Cu2InGa2 in P63/mmc, No. 194 by DFT (r2SCAN) → electric field gradient V_zz at Cu -2.97 ×10²¹ V/m², Cu-site field-gradient asymmetry parameter 0.00, modulus of the copper nuclear quadrupole coupling e²Qq/h 15.8 MHz, max. NQR freq. (Cu) 7.91 MHz, electric field gradient V_zz at In 7.13 ×10²¹ V/m², In-site field-gradient asymmetry parameter 0.00
NbCoGa in P63/mmc, No. 194 by DFT (r2SCAN) → electric field gradient V_zz at Nb -9.53 ×10²¹ V/m², Nb-site field-gradient asymmetry parameter 0.05, modulus of the niobium nuclear quadrupole coupling e²Qq/h 73.7 MHz, max. NQR freq. (Nb) 12.3 MHz, electric field gradient V_zz at Co 6.30 ×10²¹ V/m², Co-site field-gradient asymmetry parameter 0.16
indium(I) selenide in P63/mmc, No. 194 by r2SCAN+rVV10 → electric field gradient V_zz at In -3.17 ×10²¹ V/m², In-site field-gradient asymmetry parameter 0.00, modulus of the indium nuclear quadrupole coupling e²Qq/h 59.2 MHz, max. NQR freq. (In) 9.86 MHz, electric field gradient V_zz at Se 2.21 ×10²¹ V/m², Se-site field-gradient asymmetry parameter 0.00
CsCuNiF5 in Imma, No. 74 by r2SCAN+U → electric field gradient V_zz at Cs 7.06 ×10²¹ V/m², Cs-site field-gradient asymmetry parameter 0.20, modulus of the cesium nuclear quadrupole coupling e²Qq/h 0.585 MHz, max. NQR freq. (Cs) 0.125 MHz, electric field gradient V_zz at Cu -9.38 ×10²¹ V/m², Cu-site field-gradient asymmetry parameter 0.02
Rb2KInSb2 in Ibam, No. 72 by r2SCAN+rVV10 → electric field gradient V_zz at Sb -26.3 ×10²¹ V/m², Sb-site field-gradient asymmetry parameter 0.14, modulus of the antimony nuclear quadrupole coupling e²Qq/h 345 MHz, max. NQR freq. (Sb) 103 MHz
Na3Sc2PaTe6 in C2/m, No. 12 by r2SCAN+rVV10 → electric field gradient V_zz at Sc -0.47 ×10²¹ V/m², Sc-site field-gradient asymmetry parameter 0.17, modulus of the scandium nuclear quadrupole coupling e²Qq/h 2.50 MHz, max. NQR freq. (Sc) 0.533 MHz
Mg2Cu3Ge2 in C2/m by DFT (r2SCAN) → electric field gradient V_zz at Mg -0.13 ×10²¹ V/m², Mg-site field-gradient asymmetry parameter 0.43, modulus of the magnesium nuclear quadrupole coupling e²Qq/h 0.626 MHz, max. NQR freq. (Mg) 0.182 MHz, electric field gradient V_zz at Ge 6.05 ×10²¹ V/m², Ge-site field-gradient asymmetry parameter 0.50
Nb2GaC in R-3m by DFT (r2SCAN) → electric field gradient V_zz at Nb 2.57 ×10²¹ V/m², Nb-site field-gradient asymmetry parameter 0.00, modulus of the niobium nuclear quadrupole coupling e²Qq/h 19.9 MHz, max. NQR freq. (Nb) 3.32 MHz, electric field gradient V_zz at Ga -15.5 ×10²¹ V/m², Ga-site field-gradient asymmetry parameter 0.00
cobalt(III) bromide in C2/m, No. 12 by r2SCAN+U+rVV10 → electric field gradient V_zz at Co 9.21 ×10²¹ V/m², Co-site field-gradient asymmetry parameter 0.18, modulus of the cobalt nuclear quadrupole coupling e²Qq/h 93.6 MHz, max. NQR freq. (Co) 20.0 MHz
LiTl2GdCl6 in P-1 by r2SCAN+rVV10 → electric field gradient V_zz at Gd 1.67 ×10²¹ V/m², Gd-site field-gradient asymmetry parameter 0.11, modulus of the gadolinium nuclear quadrupole coupling e²Qq/h 51.2 MHz, max. NQR freq. (Gd) 25.6 MHz
LaRu2Sb2 in P4/nmm by DFT (r2SCAN) → electric field gradient V_zz at La 2.07 ×10²¹ V/m², La-site field-gradient asymmetry parameter 0.00, modulus of the lanthanum nuclear quadrupole coupling e²Qq/h 10.3 MHz, max. NQR freq. (La) 2.21 MHz
SrPaO2N in I4/mcm, No. 140 by DFT (r2SCAN) → electric field gradient V_zz at Sr -6.77 ×10²¹ V/m², Sr-site field-gradient asymmetry parameter 0.00, modulus of the strontium nuclear quadrupole coupling e²Qq/h 49.9 MHz, max. NQR freq. (Sr) 8.32 MHz, electric field gradient V_zz at Pa -3.23 ×10²¹ V/m², Pa-site field-gradient asymmetry parameter 0.00
HfGa2Al3 in P-4m2, No. 115 by DFT (r2SCAN) → electric field gradient V_zz at Hf -16.9 ×10²¹ V/m², Hf-site field-gradient asymmetry parameter 0.00, modulus of the hafnium nuclear quadrupole coupling e²Qq/h 1379 MHz, max. NQR freq. (Hf) 296 MHz, electric field gradient V_zz at Ga 8.51 ×10²¹ V/m², Ga-site field-gradient asymmetry parameter 0.48
Ca10Pt7Ge3 in P63/mcm, No. 193 by DFT (r2SCAN) → electric field gradient V_zz at Ge -4.92 ×10²¹ V/m², modulus of the germanium nuclear quadrupole coupling e²Qq/h 23.3 MHz, max. NQR freq. (Ge) 3.87 MHz
BaH6F8 in P-62c, No. 190 by DFT (r2SCAN) → electric field gradient V_zz at Ba -0.44 ×10²¹ V/m², Ba-site field-gradient asymmetry parameter 0.00, modulus of the barium nuclear quadrupole coupling e²Qq/h 2.50 MHz, max. NQR freq. (Ba) 1.25 MHz
CrMnFe in P-3m1, No. 164 by DFT (r2SCAN) → electric field gradient V_zz at Cr -1.21 ×10²¹ V/m², Cr-site field-gradient asymmetry parameter 0.00, modulus of the chromium nuclear quadrupole coupling e²Qq/h 4.38 MHz, max. NQR freq. (Cr) 2.19 MHz, electric field gradient V_zz at Mn -1.27 ×10²¹ V/m², Mn-site field-gradient asymmetry parameter 0.00
KMnInF6 in P-31c, No. 163 by r2SCAN+U → electric field gradient V_zz at K -0.44 ×10²¹ V/m², K-site field-gradient asymmetry parameter 0.00, modulus of the potassium nuclear quadrupole coupling e²Qq/h 0.635 MHz, max. NQR freq. (K) 0.318 MHz, electric field gradient V_zz at Mn 1.86 ×10²¹ V/m², Mn-site field-gradient asymmetry parameter 0.00
Cu2AlBS4 in I-4, No. 82 by DFT (r2SCAN) → electric field gradient V_zz at Al -0.65 ×10²¹ V/m², Al-site field-gradient asymmetry parameter 0.00, modulus of the aluminum nuclear quadrupole coupling e²Qq/h 2.29 MHz, max. NQR freq. (Al) 0.687 MHz, electric field gradient V_zz at B -0.021 ×10²¹ V/m², B-site field-gradient asymmetry parameter 0.00
Sc(OH)I2·5H2O in P-1, No. 2 by r2SCAN+rVV10 → electric field gradient V_zz at Sc 3.12 ×10²¹ V/m², Sc-site field-gradient asymmetry parameter 0.30, modulus of the scandium nuclear quadrupole coupling e²Qq/h 16.6 MHz, max. NQR freq. (Sc) 3.52 MHz
SrCO3 in P21/m by DFT (r2SCAN) → electric field gradient V_zz at Sr -3.04 ×10²¹ V/m², Sr-site field-gradient asymmetry parameter 0.86, modulus of the strontium nuclear quadrupole coupling e²Qq/h 22.4 MHz, max. NQR freq. (Sr) 3.51 MHz, electric field gradient V_zz at C 3.06 ×10²¹ V/m², C-site field-gradient asymmetry parameter 0.01 [experiment: SrCO3 (Pnma): field gradient asymmetry 0.16 (for Sr, by nuclear magnetic resonance, on a powder), quadrupole coupling 8.4 MHz (for Sr, for ⁸⁷Sr, by nuclear magnetic resonance, on a powder)]
Mg3Pd12Bi in P4/mmm, No. 123 by DFT (r2SCAN) → electric field gradient V_zz at Bi 6.01 ×10²¹ V/m², Bi-site field-gradient asymmetry parameter 0.00, modulus of the bismuth nuclear quadrupole coupling e²Qq/h 61.3 MHz, max. NQR freq. (Bi) 10.2 MHz
Y3ZnAl3Ge2 in P-62m, No. 189 by DFT (r2SCAN) → electric field gradient V_zz at Al 0.70 ×10²¹ V/m², Al-site field-gradient asymmetry parameter 0.32, modulus of the aluminum nuclear quadrupole coupling e²Qq/h 2.47 MHz, max. NQR freq. (Al) 0.726 MHz, electric field gradient V_zz at Ge -8.91 ×10²¹ V/m², Ge-site field-gradient asymmetry parameter 0.00
Ca2Rh4InGe3 in P-4m2 by DFT (r2SCAN) → electric field gradient V_zz at Ca 1.11 ×10²¹ V/m², Ca-site field-gradient asymmetry parameter 0.29, modulus of the calcium nuclear quadrupole coupling e²Qq/h 1.10 MHz, max. NQR freq. (Ca) 0.233 MHz, electric field gradient V_zz at In -5.94 ×10²¹ V/m², In-site field-gradient asymmetry parameter 0.00
SrPtAu in Imma, No. 74 by DFT (r2SCAN) → electric field gradient V_zz at Sr 0.54 ×10²¹ V/m², Sr-site field-gradient asymmetry parameter 0.36, modulus of the strontium nuclear quadrupole coupling e²Qq/h 3.97 MHz, max. NQR freq. (Sr) 0.655 MHz
SrIr2PdGa4 in R-3m, No. 166 by DFT (r2SCAN) → electric field gradient V_zz at Sr -0.40 ×10²¹ V/m², Sr-site field-gradient asymmetry parameter 0.00, modulus of the strontium nuclear quadrupole coupling e²Qq/h 2.94 MHz, max. NQR freq. (Sr) 0.491 MHz, electric field gradient V_zz at Pd 0.63 ×10²¹ V/m², Pd-site field-gradient asymmetry parameter 0.00
Mg2AgSn2 in Cmmm, No. 65 by DFT (r2SCAN) → electric field gradient V_zz at Mg -0.20 ×10²¹ V/m², Mg-site field-gradient asymmetry parameter 0.94, modulus of the magnesium nuclear quadrupole coupling e²Qq/h 0.950 MHz, max. NQR freq. (Mg) 0.254 MHz, electric field gradient V_zz at Ag 1.68 ×10²¹ V/m², Ag-site field-gradient asymmetry parameter 0.74
LaMg2P2 in P-3m1, No. 164 by DFT (r2SCAN) → electric field gradient V_zz at La -0.78 ×10²¹ V/m², La-site field-gradient asymmetry parameter 0.00, modulus of the lanthanum nuclear quadrupole coupling e²Qq/h 3.89 MHz, max. NQR freq. (La) 0.834 MHz, electric field gradient V_zz at Mg 0.05 ×10²¹ V/m², Mg-site field-gradient asymmetry parameter 0.00
Zr6RhGe2 in P-62m, No. 189 by DFT (r2SCAN) → electric field gradient V_zz at Rh 17.8 ×10²¹ V/m², Rh-site field-gradient asymmetry parameter 0.00, electric field gradient V_zz at Ge 5.31 ×10²¹ V/m², Ge-site field-gradient asymmetry parameter 0.00, modulus of the germanium nuclear quadrupole coupling e²Qq/h 25.2 MHz, max. NQR freq. (Ge) 4.20 MHz
ZrTiNi2Cu2Al2 in P-4m2 by DFT (r2SCAN) → electric field gradient V_zz at Cu 0.69 ×10²¹ V/m², Cu-site field-gradient asymmetry parameter 0.67, modulus of the copper nuclear quadrupole coupling e²Qq/h 3.69 MHz, max. NQR freq. (Cu) 1.98 MHz
Sc2Rh3Sn in P-3m1 by DFT (r2SCAN) → electric field gradient V_zz at Sn -0.63 ×10²¹ V/m², Sn-site field-gradient asymmetry parameter 0.00
Ca2LaRh9 in R-3m by DFT (r2SCAN) → electric field gradient V_zz at Ca 0.56 ×10²¹ V/m², Ca-site field-gradient asymmetry parameter 0.00, modulus of the calcium nuclear quadrupole coupling e²Qq/h 0.551 MHz, max. NQR freq. (Ca) 0.118 MHz, electric field gradient V_zz at La 7.52 ×10²¹ V/m², La-site field-gradient asymmetry parameter 0.00
XeF2 in I4/mmm by r2SCAN+rVV10 → electric field gradient V_zz at Xe 244 ×10²¹ V/m², Xe-site field-gradient asymmetry parameter 0.00, modulus of the xenon nuclear quadrupole coupling e²Qq/h 671 MHz, max. NQR freq. (Xe) 336 MHz, electric field gradient V_zz at F 23.3 ×10²¹ V/m², F-site field-gradient asymmetry parameter 0.00